First-principles data

Calculations on magnesium hafnium hydride (MgHfH4) (P4/mmm, tetragonal) with DFT-PBEsol yield a ρ(300 K) of 17.6 μΩ-cm.
With DFT (r2SCAN), we obtain for tantalum tungsten silicide (TaWSi) (P3m1, trigonal) (on the lattice of TaNbSi) a ρ(300 K) of 30.1 μΩ-cm.
With DFT (r2SCAN), we obtain for lithium platinum hydride (LiPtH3) (Pm-3m, cubic) a ρ(300 K) of 3.7 μΩ-cm.
With DFT (r2SCAN), we obtain for TiTaCN (P3m1, trigonal) (on the lattice of ZrTaCN) a ρ(300 K) of 52.1 μΩ-cm.
When Au0.5Pt0.5 (alloy) is measured, the resistivity is 43.5 μΩ cm (quenched single-phase solid solution, approximate maximum near 50% Au). Calculations on intermetallic PtAu (R-3m, rhombohedral) with DFT-PBEsol yield a ρ(300 K) of 8.1 μΩ-cm.
With DFT-PBEsol, we obtain for fcc scandium dihydride a ρ(300 K) of 11.2 μΩ-cm.
Calculations on intermetallic Pt2HgZn (P4/mmm, tetragonal) with DFT-PBEsol yield a ρ(300 K) of 4.2 μΩ-cm.
Calculations on intermetallic InCu2Sn (P-6m2, hexagonal) (on the lattice of AgCu2Sn) with DFT (r2SCAN) yield a ρ(300 K) of 6.0 μΩ-cm.
With DFT (r2SCAN), we obtain for intermetallic ThRhSn (P-62m, hexagonal) a ρ(300 K) of 45.8 μΩ-cm.
With DFT (r2SCAN), we obtain for scandium aluminum carbide (ScAlC) (Cmcm, orthorhombic) a ρ(300 K) of 20.0 μΩ-cm.
Calculations on Ta3W3Al2 (R32) with DFT-PBEsol (remark: doubtful) yield a ρ(300 K) of 127.1 μΩ-cm.
As measured, Nb (Im-3m) has a resistivity of 14.5 μΩ cm (295 K). Calculations on bcc niobium with DFT-PBEsol yield a ρ(300 K) of 16.2 μΩ-cm.
With DFT (r2SCAN), we obtain for intermetallic Pt2In3 (P-3m1, trigonal) a ρ(300 K) of 9.2 μΩ-cm.
Calculations on TiTaNbC3 (I4mm) with DFT-PBEsol yield a ρ(300 K) of 16.0 μΩ-cm.
With DFT-PBEsol, we obtain for intermetallic RuNi (R-3m, rhombohedral) a ρ(300 K) of 10.5 μΩ-cm.
When Rb (bcc, Im-3m) at ambient pressure is measured, the resistivity is 12.5 μΩ cm (293.15 K). Calculations on bcc rubidium (at 3 GPa) with DFT-PBEsol yield a ρ(300 K) of 5.6 μΩ-cm.
Calculations on YCo2Si2 (I4/mmm) with DFT (r2SCAN) yield a ρ(300 K) of 12.1 μΩ-cm.
Calculations on alpha-NiS (P63/mmc) with DFT-PBEsol yield a ρ(300 K) of 40.8 μΩ-cm.
Calculations on C15 ZrW2 (+1% biaxial strain in the (110) plane) with DFT-PBEsol yield a ρ(300 K) of 11.9 μΩ-cm.
Calculations on zirconium niobium nitride (ZrNbN2) (P-6m2, hexagonal) with DFT-PBEsol yield a ρ(300 K) of 23.6 μΩ-cm.
Calculations on lanthanum magnesium beryllium silicide (La2Mg2BeSi3) (Amm2, orthorhombic) with DFT (r2SCAN) yield a ρ(300 K) of 33.9 μΩ-cm.
Calculations on intermetallic TiRu2Al (P4/mmm, tetragonal) with DFT (r2SCAN) yield a ρ(300 K) of 10.5 μΩ-cm.
In the lab, unstrained LaCo2B2 (I4/mmm) shows a resistivity of 70 μΩ cm (polycrystal, 300 K, DC four-probe). With DFT-PBEsol, we obtain for lanthanum cobalt boride (LaCo2B2) (I4/mmm, tetragonal) (+3% uniaxial strain along [001], other dimensions held) a ρ(300 K) of 23.1 μΩ-cm.
With DFT-PBEsol, we obtain for yttrium arsenide (Fm-3m, cubic) (on the lattice of ScAs) a ρ(300 K) of 11.5 μΩ-cm.